Simulation summary

compound & symmetry & case & lab value & functional & remark & electronic specific heat coefficient [mJ/(mol K²)] \\
\hline
Fe$_{3}$Al$_{2}$Ge & P-3m1 & in the Fe$_{3}$Al$_{2}$Si lattice & - & PBEsol+DMFT & - & 22.068 \\
MgCo$_{4}$Ge$_{6}$ & I-42m & (001) surface plane, slab thickness = 4.3 Å & - & PBEsol+DMFT & - & 36.84 \\
Pd$_{3}$RhNi$_{4}$As$_{2}$P$_{2}$ & I4mm & - & - & PBEsol+DMFT & - & 18.18 \\
Hf$_{6}$NiGa$_{2}$ & P-62m & -1.5% [0001] uniaxial strain & - & PBEsol+DMFT & - & 22.995 \\
Mo$_{2}$CuAl & I4/mmm & - & - & PBEsol+DMFT & - & 5.576 \\
NiAs-type PdTe & - & - & Sommerfeld coefficient 6.3 mJ/(mol K²) (below 10 K, from the heat capacity, on a polycrystal) & PBEsol+DMFT & - & 2.528 \\
CsCl-type CoSi & - & -4.5% biaxial strain parallel to (001), zero out-of-plane strain & CoSi (P213): Sommerfeld coefficient 1 mJ/(mol K²) (at a low temperature, from the heat capacity, on a single crystal) & PBEsol+DMFT & - & 6.558 \\
Cr8N & Fm-3m & - & - & PBEsol+DMFT & - & 56.988 \\
Zr$_{2}$VZn & P4/mmm & - & - & PBEsol+DMFT & - & 30.988 \\
Ir7Ni & Fm-3m & +1.5% uniaxial strain along [110] & - & PBEsol+DMFT & - & 38.768 \\
Ta$_{4}$Mo & R-3m & (0001) surface plane, slab thickness = 14.1 Å & - & PBEsol+DMFT & - & 15.645 \\
W$_{3}$MoSi$_{2}$C$_{6}$ & P3m1 & - & - & PBEsol+DMFT & - & 13.49 \\
W$_{4}$Ru$_{3}$Co & Fmmm & - & - & PBEsol+DMFT & - & 20.464 \\
ordered Zr$_{0.5}$Ti$_{0.5}$Te$_{2}$ & P2/m & -3% [001] uniaxial strain & - & PBEsol+DMFT & - & 2.889 \\
Au1 Co3 N1 & P-4m2, no. 115 & - & - & PBEsol+DMFT & not the ground state & 87.85 \\
MgZnMo$_{2}$P$_{4}$ & P-3m1 & - & - & PBEsol+DMFT & - & 2.992 \\
TiV$_{2}$ & - & film with its surfaces parallel to the (110) planes, ≈9 Å thick, Ti → Zr substitution at the outermost Ti sites & - & PBEsol+DMFT & - & 16.278 \\
C2 Fe2 Sm1 & I4/mmm, no. 139 & - & - & PBEsol+DMFT & - & 6.920 \\
Ti$_{3}$Nb & Cmcm & - & Ti0.75Nb0.25 (alloy): Sommerfeld coefficient 8.45 mJ/(mol K²) (low-temperature specific heat) & PBEsol+DMFT & - & 12.552 \\
NbW$_{2}$Al$_{5}$ & P4/mmm & - & - & PBEsol+DMFT & - & 13.328 \\
V2Ni3Pd3 & Pmmn & 2 + 2 superlattice & - & PBEsol+DMFT & - & 21.392 \\
V$_{2}$Au$_{2}$Al$_{3}$Ga & Fmmm & - & - & PBEsol+DMFT & - & 30.128 \\
AuAgCo$_{2}$In$_{2}$ & P3m1 & - & - & PBEsol+DMFT & - & 52.362 \\
LaHfNi & P4/nmm & - & - & PBEsol+DMFT & - & 5.646 \\